First-principles data

At the r²SCAN with independent particles and HSE06's gap level, InBO2 in P6_3/m shows an independent-particle electronic dielectric constant of 3.82, a variation of the optical absorption onset with polarisation of 0.03 eV, a photovoltaic efficiency limit for an absorber thickness of 500 nm of 12.1 % and an optical absorption coefficient α at 589 nm of 0.00 per μm. At the r²SCAN level, cubic perovskite LiSrF3 shows a shear modulus G of 57.1 GPa and an E of 141 GPa. At the r²SCAN level, Lu5YCu4 in P4/mmm shows a heat of formation of -0.20 eV atom⁻¹. At the r²SCAN level, SrCa2MoO6 in R3 shows an atomic volume of 13.7 Å³ per atom. According to r²SCAN, diyttrium carbide in R-3m has an atomic volume of 23.2 Å³ per atom. In the lab, it shows a volume of 22.71 Å³/atom (diffraction). At the HSE level, strontium metaborate in C2 shows a bulk modulus K at the HSE06 level of 72 GPa, a shear modulus (HSE06) of 37 GPa and a Young's modulus E from the HSE06 hybrid functional of 95 GPa. According to r²SCAN+D4, LiI3 in P4_2/m has a density of 3.71 g cm⁻³. According to r²SCAN, CsInMo2O8 in P-3 has an atomic volume of 19.6 Å³ per atom.